First-principles data

## bcc calcium
MACE-MPA-0 (machine-learned potential) results
volume: 41.8 Å³ per atom
experiment: Ca (Fm-3m): volume 43.63 Å³/atom (299 K, diffraction)

## ordered Si<sub>0.5</sub>Ge<sub>0.5</sub> in P-6m2, biaxially strained by -1.2% in the (10-10) plane
BLYP results
volume: 23.1 Å³ per atom

## YAsBr6 in R3
HSE06+D3 results
volume: 30.8 Å³ per atom

## anatase TiO2 in I41/amd
LDA results
volume: 11.0 Å³ per atom
experiment: volume 11.17 Å³/atom (diffraction)

## BaPoO<sub>3</sub> in Imma
r²SCAN results
volume: 17.0 Å³ per atom

## Li<sub>3</sub>GaN<sub>2</sub> (lithium gallium nitride) in Ia-3
HSE results
volume: 9.1 Å³ per atom
experiment: volume 9.20 Å³/atom (diffraction)

## ZrBe<sub>2</sub> in P6/mmm
r²SCAN+rVV10 results
volume: 13.6 Å³ per atom

## HfO(SO<sub>4</sub>) (hafnium oxide sulfate) in Cmcm
r²SCAN+D4 results
volume: 16.1 Å³ per atom

## TlInSe2 in P2/m
r²SCAN+rVV10 results
volume: 26.5 Å³ per atom
experiment: TlInSe2 (I4/mcm): volume 27.77 Å³/atom (diffraction)

## ordered Hf<sub>0.25</sub>Ti<sub>0.75</sub>N in P4/mmm
GGA-PBEsol results
volume: 9.9 Å³ per atom

## YBCS in Immm
r²SCAN results
volume: 14.0 Å³ per atom

## Na2Zn6O7 in P-6
r²SCAN results
volume: 12.9 Å³ per atom

## alpha-magnesium hydride in P4<sub>2</sub>/mnm, [110] axis strained uniaxially by +1%
AM05 results
volume: 10.3 Å³ per atom
experiment: unstrained MgH2 (P42/mnm): volume 10.27 Å³/atom (diffraction)

## SmAg4In in F-43m
r²SCAN results
volume: 20.3 Å³ per atom

## ordered Zn<sub>0.75</sub>Cd<sub>0.25</sub>Se in Cm
Stillinger-Weber (force field) results
volume: 23.9 Å³ per atom

## RbZnSb in P6<sub>3</sub>/mmc
r²SCAN+rVV10 results
volume: 32.9 Å³ per atom

## Heusler TiCu2In in Fm-3m
PET-OMAD-S (machine-learned potential) results
volume: 14.6 Å³ per atom
experiment: volume 15.05 Å³/atom (diffraction)

## CaTa2O6 in P-31m
r²SCAN results
volume: 13.3 Å³ per atom
experiment: CaTa2O6 (Pnma): volume 12.41 Å³/atom (diffraction)

## Sr<sub>2</sub>AgCd in Fm-3m
r²SCAN results
volume: 31.3 Å³ per atom

## ZnO (zinc(II) oxide), P = 4 GPa
GGA-PBEsol results
volume: 11.5 Å³ per atom
experiment: ZnO (P63mc) at ambient pressure: volume 11.90 Å³/atom (298 K, diffraction)

## CsCl-type cobalt aluminide, [001] axis strained uniaxially by +2%
GGA-PBEsol results
volume: 11.3 Å³ per atom

## VO2 in P21
r²SCAN+U results
volume: 9.8 Å³ per atom
experiment: VO2 (P21/c): volume 9.84 Å³/atom (diffraction)

## C16 Zr<sub>2</sub>Fe
GGA-PBEsol results
volume: 18.0 Å³ per atom
experiment: volume 19.01 Å³/atom (diffraction)

## antiperovskite CdCNi3 in Pm-3m
revPBE results
volume: 11.8 Å³ per atom

## ordered Sc<sub>0.25</sub>In<sub>0.25</sub>Al<sub>0.5</sub>N in P4mm
MS2 results
volume: 10.3 Å³ per atom

## BaTiS3 in Pm-3m
GGA-PBEsol results
volume: 21.5 Å³ per atom
experiment: BaTiS3 (P63/mmc): volume 22.92 Å³/atom (diffraction)

## antifluorite potassium selenide in Fm-3m, P = 2 GPa
PET-OMAD-S+D3(BJ) (machine-learned potential) results
volume: 31.8 Å³ per atom
experiment: K2Se (Fm-3m) at ambient pressure: volume 37.69 Å³/atom (diffraction)

## Ag2ZnGeS4 in I-4, +0.75% biaxial strain in the (001) plane
PET-OMat-S (machine-learned potential) results
volume: 22.1 Å³ per atom

## Th2O(PO4)2 in Cmce
r²SCAN+rVV10 results
volume: 16.5 Å³ per atom

## CoCl<sub>2</sub> (cobalt(II) chloride) in P2<sub>1</sub>/c
GGA-PBE results
volume: 18.6 Å³ per atom
experiment: CoCl2 (R-3m): volume 21.09 Å³/atom (diffraction)

## KMnO2 in Pmc2_1, #26
r²SCAN+U+rVV10 results
volume: 13.0 Å³ per atom

## ZnCd<sub>2</sub>Hg<sub>3</sub>S<sub>3</sub>Te<sub>3</sub> in Cm
r²SCAN results
volume: 29.3 Å³ per atom